Computed values

[r²SCAN+rVV10] monoclinic Ba(OH)₂·H₂O (Cm, no. 8): cell volume per atom = 10 Å³/atom
[HSE06] CaB2O4 (Pbcn): cell volume per atom = 11 Å³/atom; vs experimental value: volume 10.98 Å³/atom (diffraction)
[r2SCAN] orthorhombic PON (Cmmm, no. 65), treated as non-magnetic: cell volume per atom = 8 Å³/atom
[PBEsol] tetragonal Li₂CrO₄ (I4̄2d, no. 122): cell volume per atom = 12 Å³/atom; vs experimental value: Li2CrO4 (R-3): volume 12.68 Å³/atom (diffraction)
[PET-OMAD-S (machine-learned potential)] trigonal BeAl₂Rh₃ (P3̄m1, no. 164): cell volume per atom = 12 Å³/atom
[PBEsol] α-MoB₂, under 15 GPa: cell volume per atom = 8 Å³/atom; vs experimental value: MoB2 (P6/mmm) at ambient pressure: volume 8.36 Å³/atom (diffraction)
[PBEsol] triclinic HfSnSe₂S₂ (P1, no. 1): cell volume per atom = 21 Å³/atom
[r2SCAN] orthorhombic AgNO₃ (Ama2, no. 40): cell volume per atom = 13 Å³/atom; vs experimental value: AgNO3 (Pbca): volume 12.97 Å³/atom (diffraction)